Benchmark for orthorhombic YF3 (Pnma)

Heat capacity at 300 K
- calculated, r²SCAN: 87.6 J/(K mol YF3)
- experiment: 86.9 J/(mol K) (heat capacity, 298 K)

Electronic dielectric constant
- calculated, r2SCAN shifted to the HSE06 gap: 2.45
- calculated, HSE06: 2.47
- calculated, r²SCAN: 2.57
- calculated, HSE06, on the structure from r2SCAN: 2.47
- experiment: 2.289 (along a, 295 K, polarized infrared reflectance)

Highest zone-center phonon (calculated without LO-TO splitting)
- calculated, r²SCAN: 510 cm⁻¹
- experiment: 514 cm⁻¹ (295 K, polarized Raman)